Zirconium (Zr)
Electron affinity: 42 kJ/mol

Carbon (C)
Electron affinity: 122 kJ/mol

Osmium (Os)
Electron affinity: 104 kJ/mol

Vanadium (V)
Electron affinity: 51 kJ/mol